Calculated properties

DFT (r2SCAN) predicts that hexagonal RbMg(CO₃)F (P-62m) has a no of 1.567 and a refractive index for polarisation parallel to the c-axis of 1.447.
DFT (r2SCAN) predicts that BaCoAl4Si2 (P4/mmm) has an ε″ (interband, 3 eV) of 17 and an ε″ (interband, 5 eV) of 10.
DFT (r2SCAN) predicts that triclinic Ni₅Pt₂Zn₂ (P-1) has a N_3d(EF) of Ni in states/(eV·Ni atom) of 0.99, a N_5d(EF) of Pt in states/(eV·Pt atom) of 0.48 and a N_3d(EF) of Zn in states/(eV·Zn atom) of 0.012.
PBE0 predicts that a pair made of a vacancy on the indium sublattice and an aluminum dopant on a gallium site in monoclinic InGaZnO₄ (P2/m) (an ordered alloy) (remark: Al_Ga–v_In(-2) can rearrange into a lower defect; Al_Ga–v_In can rearrange into a lower defect) has a triple acceptor level (2-/3-) above Ev of 1.87 eV.
mBEEF predicts that cubic TiMnIrSn (F-43m) has an E_form of -0.5 eV per atom.
r2SCAN+D3(BJ) gives C5FeO5 (C2/c) (at 3 GPa) an a-axis length of 10.97 angstrom, a b-axis lattice constant of 6.324 angstrom, a lattice parameter c of 8.604 angstrom, a crystallographic density Dx of 2.304 g/cm^3, an average nearest-neighbor distance ⟨dNN⟩ of 1.198 angstrom and a minimum first-shell distance around C of 1.138 angstrom. Experimentally, C5FeO5 (C2/c) has a = 11.71, b = 6.8, c = 9.28 Å (X-ray diffraction, on the paper's own axes).
DFT (r2SCAN) predicts that TeO3 (R-3c) (+2.4% biaxial strain in the (0001) plane) has an elastic strain energy of 5.452 meV/atom and a mean biaxial stress (tension positive) of 3.482 GPa.
r2SCAN+rVV10 gives Pb₀.₅Ba₀.₃₅Bi₀.₁₅O₁.₀₇₅ glass (remark: a learned potential made the glass) a mass density ρm of 7.12 g/cm^3.
r2SCAN with HSE06 band edges gives a nitrogen dopant on a selenium site in rhombohedral CdAl₄As₄Se (R3m) an acceptor level (0/-) above Ev of 0.09 eV and an acceptor level (0/-) below Ec of 2.15 eV.
PET-OMat-S (machine-learned potential) predicts that trigonal RbTlZn₂As₂ (P-3m1) has a min. optical phonon freq. at Γ (imag. as negative) of 37.65 1/cm.
DFT (r2SCAN) gives cubic IrPtZnGa (F-43m) a Drude plasma energy ħΩ_p of 5.84 eV, an rms Fermi velocity ⟨v_F²⟩^(1/2) of 6.23 ×10⁵ m/s and a ρλ of 12.4 ×10⁻¹⁶ Ω m².
r2SCAN+U gives orthorhombic Ni₂VBO₆ (Pnma) a V quadrupolar coupling constant CQ (absolute value) of 8.23 MHz, a highest V NQR frequency of 1.58 MHz, an electric field gradient (EFG) Vzz at boron nuclei of 0.74 ×10²¹ V/m², an EFG asymmetry (B) of 0.80, a B quadrupolar coupling constant CQ (absolute value) of 0.721 MHz and a highest B NQR frequency of 0.397 MHz.
r2SCAN+D3(BJ) gives monoclinic La₄AsPCl₄ (C2/m) a min. optical phonon freq. at Γ (imag. as negative) of 76.73 1/cm.
DFT (r2SCAN) gives C15 CaNi₂ an E_form of -0.1 eV per atom.
r2SCAN with HSE06 band edges predicts that a silicon dopant on a vanadium site in monoclinic AlV₃O₉ (C2/c) (site 4e at 0 0.49 0.25) (remark: further charges may be stable) has a ZPL of the conduction-band-to-defect transition (initial charge state 0) of 2.12 eV, a reorganization energy for electron capture by the q = 0 defect of 0.78 eV, an avg. phonon energy (e⁻ capture at q = 0) of 77 meV, a HR factor S, lower limit (e⁻ capture, charge state 0) of 10.2, a classical activation energy for non-radiative electron capture by a centre of charge 0 of 0.57 eV and a PL band maximum ħω_max for radiative capture of a CBM electron in charge state 0 of 1.34 eV.
DFT (r2SCAN) gives hexagonal Sr₄Mg₃F₁₄ (P-62m) (remark: signs depend on the cell's orientation) a SHG tensor component d11 of -0.03 pm/V.